compound; symmetry; system; functional; cell volume per atom [Å^3/atom]; experiment
rhombohedral Al4C3; R-3m; -1.5% uniaxial strain parallel to [1-100]; r2SCAN meta-GGA; 11.3; unstrained Al4C3 (R-3m): volume = 11.42 Å³/atom (diffraction)
TiNi6Sb; P4/mmm; -; SG4; 11.9; -
PtAuZn2; I4/mmm; -; r2SCAN meta-GGA; 14.8; -
TlPmGeBr6; P312; -; r2SCAN+rVV10; 35.4; -
GaGeV8S16; P-4m2; -; r2SCAN meta-GGA; 17.8; -
Na2SnZrSe2S2; P2/m; -; SevenNet-l3i5 (machine-learned potential); 24.6; -
C2H2N6O4; P2_1/c; 6 GPa; BEEF-vdW; 9.6; C2H2N6O4 (P21/c) at ambient pressure: volume = 11.47 Å³/atom (293 K, diffraction)
Cu2HgGeTeSSe2; P1; -; DFT (PBEsol); 23.1; -